[r2SCAN with HSE06 band edges] orthorhombic Zr2WO12P2, Co(Zr) (remark: further charges may be stable): transition level ε(1+/0) measured from the VBM = 0.67 eV, donor ionization energy (1+/0) = 4.61 eV, acceptor ionization energy (0/1-) = 1.70 eV, transition level ε(0/1-) measured down from the CBM = 3.57 eV, transition level ε(1-/2-) measured from the VBM = 3.35 eV, transition level ε(1-/2-) measured down from the CBM = 1.93 eV
[r²SCAN] Zr2Pd2GaSb in I-42d: specific heat capacity at constant volume cV (T = 298 K) = 0.242 J/(g K)
[optB86b-vdW] AuPtPd2 in P4/mmm: computed bandgap = 0.0 eV
[r2SCAN+rVV10] PbCl3 in Pmmn: volume = 27 Å^3/atom
[r²SCAN] AlCo2 in Cmmm: electric field gradient Vzz at Al = -0.30 ×10²¹ V/m², asymmetry parameter of the electric field gradient at Al = 0.21, Al NQCC (absolute value) = 1.08 MHz, highest-frequency Al NQR line = 0.322 MHz
[BEEF-vdW] Pd2Ag5 in P-1, neutral Ag vacancy (next to 6 Ag and 6 Pd), 28-atom cell, Ag-rich (remark: doubtful: it includes the strain energy of another functional's geometry): formation energy E_f = 0.9 eV
[r²SCAN] AcInO3 in Pnma: occupation n_5f per Ac atom = 0.4, occupied Ac 5f band center relative to the valence band maximum = -1.87 eV, occupation n_2p per O atom = 4.9, occupied O 2p band center relative to the valence band maximum = -1.50 eV
[r2SCAN+U] Ba8Y4CuW3O24 in I4/mmm: computed bandgap = 1.5 eV
[r2SCAN+rVV10] Sc2Te2.25Se0.75 in Fddd, random alloy: volume = 28 Å^3/atom
[r2SCAN+rVV10 with HSE06 band edges] ScVO4(101)/Ga2AsP(001) [zincblende (100)]: valence band lineup (ScVO4 measured from Ga2AsP) = -3.52 eV, conduction band lineup (ScVO4 measured from Ga2AsP) = -1.14 eV
[HSE] X2-Sc2SiO5: computed minimum direct band gap = 6.43 eV, computed band gap with SOC = 6.43 eV
[r²SCAN] Ta7LaO19 in P-6c2: mean atoms-in-molecules (AIM) charge on La = 2.25 e, mean atoms-in-molecules (AIM) charge on Ta = 3.07 e, mean atoms-in-molecules (AIM) charge on O = -1.25 e
[r²SCAN] Pa2AgLiS6 in R3: ΔHf = -1.5 eV/atom
[r2SCAN with HSE06 band edges] rock salt ScN, Ho(Sc), optimal growth conditions for forming the defect: defect formation energy at the valence band maximum (q = 0) = 0.53 eV
[r²SCAN] BaAuAlSn2 in I4mm: hyperbolic bandwidth = 0.00 eV, interband ε2 averaged over 800–2500 nm = 24
[r2SCAN+rVV10] alpha-Ga2O3: volume = 10 Å^3/atom [lab value: Ga2O3 (C2/m): volume = 10.44 Å³/atom (273 K, diffraction)]
[r²SCAN] Ca2HfZrO6 in P21/c, at 600 K: median phonon MFP for thermal transport = 16 nm, v_median of heat-carrying phonons = 3.4 km/s, median phonon scattering time for heat-carrying modes = 3.6 ps
[r²SCAN] ZrCaCsF7 in Cmcm: effective mass of holes in the b direction = 8.3 mₑ, hole eff. mass (a direction) = 15 mₑ
[r2SCAN+rVV10] amorphous Si93La7 oxynitride with 63% N (remark: a learned potential made the glass): electronic dielectric constant = 3.57, static relative permittivity = 8.24
[r²SCAN] Ba3PoO6 in P21/c: electron band mass = 0.74 mₑ
[r²SCAN] Sn5GaMn6Zr in P-6m2 (remark: metallic, and in good metals electrons carry most of the heat): B/G = 1.27, longitudinal sound velocity = 4.34 km/s, shear-wave speed cs = 2.69 km/s, mean sound speed = 2.96 km/s, Debye temperature θD = 336 K, κph,min = 0.78 W m-1 K-1
[GGA-PBEsol] PdIrMg4Ge2 in P-6m2: lowest optical phonon frequency at Γ (imaginary shown as negative) = 76.23 1/cm, phonon-limited in-plane resistivity ρab at 300 K = 7.176 micro-ohm cm, electron-phonon mass enhancement parameter λ = 0.192, electronic MFP λe (T = 300 K) = 19.81 nm
[r2SCAN+rVV10] AcBrCl2 in Pm: shortest Ac–Cl bond length = 2.99 angstrom, shortest Ac–Br bond length = 3.15 angstrom
[HSE] K2CdSiTe4 in I-42m, I-42m order with 33% unlike pairs: energy measured from that of the I-42m ordering with an unlike-pair fraction of 100% = 82.06 meV per atom
[r2SCAN+rVV10] CH4N3Rb in Pnma: distance to the convex hull = 0.0 meV per atom, crystal binding energy relative to isolated atoms = 3.99 eV/atom, volumetric mass density = 2.69 g/cm^3
[r²SCAN] Ga3Au2Sr in C2/m: electric field gradient Vzz at Sr = 3.47 ×10²¹ V/m², asymmetry parameter of the electric field gradient at Sr = 0.19, Sr NQCC (absolute value) = 25.6 MHz, highest-frequency Sr NQR line = 4.26 MHz
[GGA-PBEsol] Rh2TiSi in I4/mmm (remark: without LO-TO splitting): highest-frequency Γ mode without LO–TO splitting = 327 1/cm
[HSE06 with spin–orbit coupling] hexagonal Pt2Si: intrinsic conductivity per unit relaxation time (σ/τ) at T = 300 K = 290 ×10¹⁸ per Ω m s, intrinsic conductivity per unit relaxation time (σ/τ) at T = 600 K = 290 ×10¹⁸ per Ω m s, intrinsic conductivity per unit relaxation time (σ/τ) at T = 900 K = 290 ×10¹⁸ per Ω m s
[GGA-PBEsol] SnNiBaGe2 in I4mm: ΔHf = -0.5 eV/atom
[r²SCAN] SnPt3Pd3Si2 in P-6: volumetric mass density = 12.97 g/cm^3, energy relative to competing phases = 37 meV per atom, crystal binding energy relative to isolated atoms = 5.32 eV/atom, DOS at EF = 0.17 per eV per atom
[r2SCAN shifted to the HSE06 gap] Ra2CeAg5S6 in C2/m: index of refraction at 589 nm along a principal axis tilted 32° from a = 2.43, RI at 589 nm (along b) = 2.45, refractive index at 589 nm at 36° to the c axis = 2.51
[HSE] NiPd2Te4 in C2/m: computed band gap with SOC = 0.00 eV